First-principles data

Formula; Space group; Case; experiment; Method; Remark; Total magnetic moment per atom [Bohr magnetons per atom]
Ti3Pd2Zn3; Immm; -; -; DFT (r2SCAN); -; 0.00
SnI3; R-3c; -; -; r2SCAN+rVV10; -; 0.00
tetragonal CaLa2YIr; P4/mmm; -; -; DFT (r2SCAN); -; 0.00
orthorhombic VCr2AlB4; Pmmm; -; -; DFT (r2SCAN); -; 0.00
orthorhombic NbMnCoIr; Pmmm; -; -; DFT (r2SCAN); -; 1.43
tetragonal Ba2LaAg; P4mm; -; -; DFT (r2SCAN); -; 0.00
Ba2SrCa; Pmmm; -; -; DFT (r2SCAN); -; 0.05
Li3MgNi3RuO8; Cmm2; -; -; r2SCAN+U; -; 0.00
trigonal InSiO3; P-31m; -; -; DFT (r2SCAN); -; 0.00
tetragonal CsMnAs; P4/nmm; -; -; DFT (LDA); not the ground state; 0.62
monoclinic GaV2Te4; C2/m; -; -; r2SCAN+rVV10; -; 0.00
tetragonal RbBa2TiO4F; I4/mcm; -; -; DFT (r2SCAN); -; 0.00
orthorhombic VPd5; Cmmm; (100) facet, thickness t = 7.7 Å; -; DFT (LDA); -; 0.16
tetragonal Ti4NbCN4; I4/mmm; -; -; DFT (r2SCAN); -; 0.00
Ti6Mn5Co; Immm; -; -; DFT (r2SCAN); -; 0.32
CeGaO3; Pm-3m; -; -; DFT (LDA); -; 0.20
cubic Fr2CsCuF6; Fm-3m; -; -; hybrid DFT (HSE06); -; 0.20
åkermanite-type Sr2CoSi2O7; -; -; saturation moment per atom = 0.2917 μB (single crystal, in a saturating field, 2 K, high-field magnetization up to 32 T); r2SCAN+U; -; 0.00
trigonal Mn2GeTaSe6; P312; -; -; r2SCAN+rVV10; the magnetic order is undecided; 0.08
tetragonal PbGeO4; I41/a; -; -; DFT (r2SCAN); -; 0.00
tetragonal La3Ni2B2N3; I4/mmm; -; -; r2SCAN+rVV10; -; 0.00
rhombohedral MgMn4S3Se2; R3m; same cell size and shape as MgCd4S3Se2; -; DFT (LDA); -; 2.00
LaMnO3; Pnma; -; -; r2SCAN+U; -; 0.80
monoclinic Zr2V4Sn3C3; C2/c; -; -; DFT (r2SCAN); -; 0.00